trigonal CsK$_2$Ho(PO$_4$)$_2$ in P$\bar{3}$m1, trigonal; r2SCAN meta-GGA; Pugh ratio (K/G) 1.79; v$_l$ 5.05 km/s; transverse sound velocity 2.86 km/s; mean sound velocity v$_m$ 3.18 km/s; Debye temperature (Θ$_D$) 378 K; minimum lattice thermal conductivity 0.95 W/m·K
monoclinic CrP$_2$O$_7$ in P2$_1$, monoclinic; r2SCAN+U; Pugh ratio (K/G) 1.54; v$_l$ 6.56 km/s; transverse sound velocity 3.87 km/s; mean sound velocity v$_m$ 4.29 km/s; Debye temperature (Θ$_D$) 552 K; minimum lattice thermal conductivity 1.5 W/m·K
tetragonal Pd$_7$SnAs$_2$ in I4/mmm, tetragonal; r2SCAN meta-GGA (remark: metallic, and in good metals electrons carry most of the heat); Pugh ratio (K/G) 5.62; v$_l$ 4.33 km/s; transverse sound velocity 1.64 km/s; mean sound velocity v$_m$ 1.86 km/s; Debye temperature (Θ$_D$) 218 K; minimum lattice thermal conductivity 0.65 W/m·K
orthorhombic Ag$_2$GeTe$_2$S in Cmc2$_1$, orthorhombic; r2SCAN+rVV10; Pugh ratio (K/G) 3.82; v$_l$ 3.36 km/s; transverse sound velocity 1.48 km/s; mean sound velocity v$_m$ 1.67 km/s; Debye temperature (Θ$_D$) 165 K; minimum lattice thermal conductivity 0.39 W/m·K
NaCl-type NdTe; r2SCAN+rVV10 (remark: metallic, and in good metals electrons carry most of the heat); Pugh ratio (K/G) 2.66; v$_l$ 3.71 km/s; transverse sound velocity 1.86 km/s; mean sound velocity v$_m$ 2.08 km/s; Debye temperature (Θ$_D$) 196 K; minimum lattice thermal conductivity 0.41 W/m·K
hexagonal BaCdOSe in P6$_3$mc, hexagonal; r2SCAN+rVV10; Pugh ratio (K/G) 2.48; v$_l$ 3.80 km/s; transverse sound velocity 1.95 km/s; mean sound velocity v$_m$ 2.18 km/s; Debye temperature (Θ$_D$) 222 K; minimum lattice thermal conductivity 0.50 W/m·K
monoclinic NaAgV$_2$O$_4$F$_4$ in P2/c, monoclinic; r2SCAN meta-GGA; Pugh ratio (K/G) 2.57; v$_l$ 4.70 km/s; transverse sound velocity 2.38 km/s; mean sound velocity v$_m$ 2.67 km/s; Debye temperature (Θ$_D$) 344 K; minimum lattice thermal conductivity 0.99 W/m·K
GdB4 in P4/mbm; r2SCAN meta-GGA (remark: metallic, and in good metals electrons carry most of the heat); Pugh ratio (K/G) 1.17; v$_l$ 7.75 km/s; transverse sound velocity 4.89 km/s; mean sound velocity v$_m$ 5.39 km/s; Debye temperature (Θ$_D$) 737 K; minimum lattice thermal conductivity 2.1 W/m·K
monoclinic Cs$_3$PuO$_4$(OH)$_2$·H$_2$O in P2$_1$/c, monoclinic; r2SCAN meta-GGA; Pugh ratio (K/G) 2.79; v$_l$ 2.72 km/s; transverse sound velocity 1.34 km/s; mean sound velocity v$_m$ 1.50 km/s; Debye temperature (Θ$_D$) 176 K; minimum lattice thermal conductivity 0.46 W/m·K
monoclinic Hf$_3$Zn$_2$Al$_4$ in C2/m, monoclinic; r2SCAN meta-GGA (remark: metallic, and in good metals electrons carry most of the heat); Pugh ratio (K/G) 1.36; v$_l$ 5.39 km/s; transverse sound velocity 3.28 km/s; mean sound velocity v$_m$ 3.62 km/s; Debye temperature (Θ$_D$) 419 K; minimum lattice thermal conductivity 1.0 W/m·K
AgCuS in Pnma; r2SCAN meta-GGA; Pugh ratio (K/G) 2.67; v$_l$ 3.37 km/s; transverse sound velocity 1.68 km/s; mean sound velocity v$_m$ 1.89 km/s; Debye temperature (Θ$_D$) 215 K; minimum lattice thermal conductivity 0.55 W/m·K
orthorhombic Sc$_3$RuIr$_2$Ge$_3$ in Amm2, orthorhombic; r2SCAN meta-GGA (remark: metallic, and in good metals electrons carry most of the heat); Pugh ratio (K/G) 1.86; v$_l$ 5.57 km/s; transverse sound velocity 3.12 km/s; mean sound velocity v$_m$ 3.47 km/s; Debye temperature (Θ$_D$) 407 K; minimum lattice thermal conductivity 1.0 W/m·K
orthorhombic NbAuZnGa in Pmmm, orthorhombic; r2SCAN meta-GGA (remark: metallic, and in good metals electrons carry most of the heat); Pugh ratio (K/G) 2.32; v$_l$ 4.66 km/s; transverse sound velocity 2.44 km/s; mean sound velocity v$_m$ 2.73 km/s; Debye temperature (Θ$_D$) 322 K; minimum lattice thermal conductivity 0.84 W/m·K
hexagonal LaRh$_3$Si$_2$ in P6/mmm, hexagonal; r2SCAN meta-GGA (remark: metallic, and in good metals electrons carry most of the heat); Pugh ratio (K/G) 1.79; v$_l$ 6.09 km/s; transverse sound velocity 3.44 km/s; mean sound velocity v$_m$ 3.83 km/s; Debye temperature (Θ$_D$) 447 K; minimum lattice thermal conductivity 1.1 W/m·K [measured: LaRh3Si2 (orthorhombic ErRh3Si2 type, Imma): Debye temperature = 428 K (ceramic, calorimetric, low-temperature specific heat)]
orthorhombic Mn$_2$Co$_3$Ga in Cmmm, orthorhombic; r2SCAN meta-GGA (remark: metallic, and in good metals electrons carry most of the heat); Pugh ratio (K/G) 1.66; v$_l$ 5.97 km/s; transverse sound velocity 3.45 km/s; mean sound velocity v$_m$ 3.83 km/s; Debye temperature (Θ$_D$) 501 K; minimum lattice thermal conductivity 1.4 W/m·K
monoclinic Sc$_3$Ir$_2$Ga$_4$ in C2/m, monoclinic; r2SCAN meta-GGA (remark: metallic, and in good metals electrons carry most of the heat); Pugh ratio (K/G) 2.23; v$_l$ 4.80 km/s; transverse sound velocity 2.54 km/s; mean sound velocity v$_m$ 2.84 km/s; Debye temperature (Θ$_D$) 329 K; minimum lattice thermal conductivity 0.83 W/m·K